Computed values

crystal; symmetry; system; method; cell volume per atom [Å^3/atom]; experiment
platinum disulfide (PtS2); Fd-3m, no. 227; -; r²SCAN+rVV10; 20.4; PtS2 (P-3m1): volume = 18.26 Å³/atom (diffraction)
face-centered cubic gold; -; 2 GPa; DFT (PBE); 18.0; Au (Fm-3m) at ambient pressure: volume = 16.88 Å³/atom (293 K, diffraction)
vanadium(V) oxide (V2O5); Fdd2, no. 43; -; DFT (r2SCAN); 19.4; V2O5 (Pmmn): volume = 12.91 Å³/atom (diffraction)
KBaY(BO3)2; R3m, no. 160; -; DFT (r2SCAN); 13.7; -
WTiGe2Si2; P4mm; -; DFT (LDA); 14.2; -
Eu-In compound EuIn2; Cmmm, no. 65; -; DFT (PBE); 28.1; EuIn2 (P63/mmc): volume = 28.11 Å³/atom (diffraction)
molybdenum cobalt boride MoCoB; Pnma, no. 62; -; DFT (r2SCAN); 10.1; volume = 10.26 Å³/atom (diffraction)
sodium neodymium titanium oxide NaNdTi2O6; Pmc2_1, no. 26; -; DFT (r2SCAN); 11.4; -